Computed values

Rb2GdYO4 [P2/m]
functional: an estimate of Ce³⁺'s light (r²SCAN+U ΔSCF and a learned potential's force constants)
estimated Stokes shift of Ce³⁺: 0.30 eV
estimated width of each of Ce³⁺'s two emission bands at 300 K: 237 meV

SrCa2AlO4F [I4/mcm]
functional: an estimate of Ce³⁺'s light (PBEsol ΔSCF and a learned potential's force constants)
estimated Stokes shift of Ce³⁺: 0.19 eV
estimated width of each of Ce³⁺'s two emission bands at 300 K: 177 meV

Gd2MgBe2Si2O10 [P2_1/c]
functional: an estimate of Ce³⁺'s light (r²SCAN+U ΔSCF and a learned potential's force constants)
estimated Stokes shift of Ce³⁺: 0.18 eV
estimated width of each of Ce³⁺'s two emission bands at 300 K: 189 meV

Sr2Al2O5 [Ima2]
functional: an estimate of Ce³⁺'s light (r²SCAN+U ΔSCF and a learned potential's force constants)
estimated Stokes shift of Ce³⁺: 0.79 eV
estimated width of each of Ce³⁺'s two emission bands at 300 K: 371 meV